Calculated properties

Task: estimate the r²SCAN result for tetragonal Nb<sub>7</sub>Mo (P4/mmm, no. 123) (-0.75% biaxial strain parallel to (110)).
Answer: lattice constant a 3.280 Å, lattice constant c 13.07 Å, density 8.814 g/cm³, mean distance to the nearest neighbour 2.803 Å, shortest distance from Nb to its first shell of neighbours 2.778 Å and longest distance from Nb to its first shell of neighbours 3.318 Å

Task: estimate the HSEsol result for iridarsenite (IrAs2) (P21/c).
Answer: lattice constant a 6.013 Å, lattice constant b 6.035 Å, lattice constant c 6.122 Å and cell angle β 113.17 degrees
Experiment gives it a = 6.055, b = 6.072, c = 6.159 Å (powder, on the paper's own axes).

Q: What does r²SCAN give for tetragonal MgSc<sub>4</sub>Al<sub>5</sub> (P4/mmm, no. 123) (-1.5% biaxial strain parallel to (001))?
A: The lattice constant a is 3.143 Å, the lattice constant c is 19.28 Å, the density is 2.957 g/cm³, the mean distance to the nearest neighbour is 2.936 Å, the shortest distance from Mg to its first shell of neighbours is 2.904 Å and the longest distance from Mg to its first shell of neighbours is 3.143 Å.

Task: estimate the HSE result for monoclinic In<sub>2</sub>C<sub>3</sub>N<sub>6</sub> (C2/m, no. 12) (-3% [100] uniaxial strain).
Answer: lattice constant a 13.08 Å, lattice constant b 3.754 Å, lattice constant c 5.211 Å, density 4.539 g/cm³, mean distance to the nearest neighbour 1.382 Å and shortest distance from C to its first shell of neighbours 1.175 Å

Q: What does HSE give for monoclinic Cu<sub>2</sub>ZnSiS<sub>2</sub>Te<sub>2</sub> (C2, no. 5) (+0.75% biaxial strain parallel to (001))?
A: The lattice constant a is 12.58 Å, the lattice constant b is 5.670 Å, the lattice constant c is 5.563 Å, the density is 4.999 g/cm³, the mean distance to the nearest neighbour is 2.330 Å and the shortest distance from Si to its first shell of neighbours is 2.172 Å.

Q: What does r²SCAN give for tetragonal CoPd<sub>3</sub> (P4/mmm, no. 123)?
A: The lattice constant a is 2.710 Å, the lattice constant c is 7.663 Å, the density is 11.16 g/cm³, the mean distance to the nearest neighbour is 2.637 Å and the shortest distance between two atoms is 2.612 Å.

Q: What does r²SCAN give for monoclinic Sr<sub>3</sub>Hg<sub>2</sub>P<sub>4</sub> (C2/m, no. 12)?
A: The lattice constant a is 16.18 Å, the lattice constant b is 4.391 Å, the lattice constant c is 6.819 Å, the density is 5.842 g/cm³, the mean distance to the nearest neighbour is 2.700 Å and the β of the conventional cell is 112.4 °.

Q: What does AM05 give for Ni2In-type MnPtGa?
A: The lattice constant a is 4.284 Å and the lattice constant c is 5.383 Å.
Measurements on it find a = 4.331, c = 5.574 Å (300 K, neutron powder diffraction).